formula & space group & system & functional & remark & computed E_gap [eV] & lab value \\
\hline
α-AgSbS2 & C2/c & +1.5% uniaxial strain along [001], other dimensions held & PBE0@PBE & - & 2.8 & unstrained AgSbS2 (miargyrite, C2/c): band gap 1.7 eV \\
B2 ScRu & Pm-3m & -1% biaxial strain in the (001) plane & PBEsol+SOC & - & 0.0 & - \\
w-AlN & - & biaxially strained by +0.5% in the (0001) plane & HSE06@PBE & - & 5.4 & unstrained AlN (wurtzite, P63mc): band gap 6.1 eV (0 K) \\
Na3As-type Na3Sb & - & biaxially strained by +1% in the (0001) plane & rSCAN & - & 0.8 & unstrained Na3Sb (α, P63/mmc): band gap 1.1 eV \\
Bi2O6Te & P21/c & - & r²SCAN & - & 2.2 & - \\
K2PtS2 & Immm & - & HSE & - & 2.4 & - \\
La2O9Ti3 & Cmmm & - & HSE & - & 3.5 & - \\
BCa3N3 & P4/mmm & - & GGA-PBE & - & 0.5 & - \\
Cl5CsSn2 & I4/mcm & - & HSE & - & 3.8 & - \\
Dy2O2Te & I4/mmm & - & HSE & 4f levels left out & 1.7 & - \\
HfPtSSeTe2 & - & sheet & WC & - & 0.0 & - \\
CaGaN2Na & P2/m & - & DD-RSH-CAM with spin-orbit coupling & - & 2.0 & - \\
Cd2Na2O6Te & C2/m & - & DD-r²SCANH with spin-orbit coupling & - & 4.7 & - \\
O4SiZn2-I & - & - & DD-r²SCANH with spin-orbit coupling & - & 6.7 & band gap 5.4 eV (willemite) \\
chalcopyrite AgGaS2 & I-42d & - & HSE & - & 2.3 & band gap 2.64 eV (chalcopyrite) \\
α-Cs2MoO4 & Pnma & - & HSE & - & 6.2 & - \\
zinc-blende ZnSe & F-43m & at 0.5 GPa & B3PW91 & - & 2.6 & ZnSe (F-43m) at ambient pressure: band gap 2.58 eV (298 K) \\
tetragonal rutile O2Sn & - & - & HSE06@PBE & - & 2.8 & band gap 3.5 eV (n-type electrode) \\
Ca4S3Te & Pm-3m & - & HSE & - & 3.0 & - \\
rock-salt SrTe & Fm-3m & - & HSE & - & 2.4 & smallest direct gap 3.6 eV (optical spectroscopy) \\
N2SZr2 & P-3m1 & biaxially strained by +1% in the (0001) plane & HSE & - & 1.5 & N2SZr2 (P63/mmc): optical gap 2.9 eV (film, nanostructure, 99 nm, ellipsometry) \\
In2O6PbZn & P-6m2 & - & r²SCAN & - & 0.0 & - \\
L21 AlFe2V & - & - & HSE & - & 1.2 & - \\
O2Te & Pna21 & - & r²SCAN+rVV10 & - & 3.8 & O2Te (α, P41212): optical gap 3.75 eV \\
L12 Pd3Sn & Pm-3m & fixed Pd3Pb cell & WC & - & 0.0 & - \\
As7Cs2Rb & P1 & start: r²SCAN & GW (G0W0@r²SCAN) & - & 2.2 & - \\
HfSSe & - & sheet, +0.8% uniaxial strain along a shortest lattice vector & HSE06@PBE & - & 1.5 & - \\
BaNa & Pm-3m & - & GGA-PBE & - & 0.0 & - \\
BaI3K & R3c & - & HSE & - & 5.1 & - \\
L10 AlTi & - & at 10 gigapascals & DFT-LDA & - & 0.0 & AlTi (phase not stated) at ambient pressure: band gap 0 eV (metallic, no gap) \\
Cs2F6GaLi & P-3m1 & - & PBE0 & - & 9.4 & - \\
AuCl7Te & P-1 & - & HSE & - & 2.8 & - \\